Simulation summary

## a-(ZnO)₀.₃₇₃(Ga₂O₃)₀.₁₈(In₂O₃)₀.₁₅₃(SnO₂)₀.₂₉₃
r²SCAN+rVV10 results
remark: a learned potential made the glass
Cahill-Pohl minimum thermal conductivity at 300 K: 0.96 W/(m K)
Cahill-Pohl minimum thermal conductivity at high temperature: 1.1 W/(m K)
longitudinal speed of sound: 5.22 km/s
transverse speed of sound: 2.65 km/s

## C8H14N4O (P-1)
r²SCAN+rVV10 shifted to the HSE06 gap results
refractive index at long wavelengths: 1.69
electronic permittivity: 2.87
refractive index at 589 nm: 1.73
birefringence at long wavelengths: 0.371
birefringence at 589 nm: 0.442
Abbe number: 22

## CsAgTiCl6 (P312)
r²SCAN+rVV10 results
electrons per atom (filled shells, Cs 5p): 6.0
band centre from the valence band top (filled shells, Cs 5p): -7.09 eV
electrons per atom (filled shells, Ag 4d): 9.9
band centre from the valence band top (filled shells, Ag 4d): -1.51 eV
electrons per atom (filled shells, Ti 3d): 2.4
electrons per atom (filled shells, Cl 3p): 5.5

## cubic Pd₃Sn(100)/chalcopyrite CuAlTe₂(001) junction
r²SCAN+rVV10 results
shortest distance across: 2.42 Å

## BaAcScZrO6 (P1)
DFT-HSE06 results
calculated least direct gap: 5.51 eV
calculated band gap with spin-orbit coupling: 5.46 eV

## Tl₂CaMnBr₆ (thallium calcium manganese bromide) (#148)
r²SCAN+U+rVV10 results
net magnetic moment: 0.00 μB per atom

## PdSO4 (C2/c), Pd vacancy
r²SCAN with HSE06 band edges results
remark: further charges may be stable
unpaired electrons (charge -1): 1
unpaired electrons (charge -2): 0.00

## BaPdF5 (P-1)
DFT-r2SCAN results
electronic permittivity: 3.73
ionic permittivity: 4.85
refractive index: 1.93
birefringence: 0.667
reflectance below the gap: 0.101
electronic polarisability: 11.8 Å³ per formula unit

## SnSe₂ (tin selenide) (#205)
rVV10 results
volume: 30.5 Å³ per atom
expt.: SnSe2 (P-3m1): volume = 25.64 Å³/atom (diffraction)

## In₈Cu₂Li₂As₃PS₈ (#6)
DFT-PBEsol results
formation energy: -0.52 eV per atom

## Bi2Te2Se on Bi2Te3
r²SCAN+rVV10 results
binding energy: 14.0 meV/Å²
spacing: 3.58 Å

## intermetallic Sr₂CuGa (#160)
MACE-MPA-0 (machine-learned potential) results
remark: without LO-TO splitting
highest zone-center phonon frequency: 149 cm⁻¹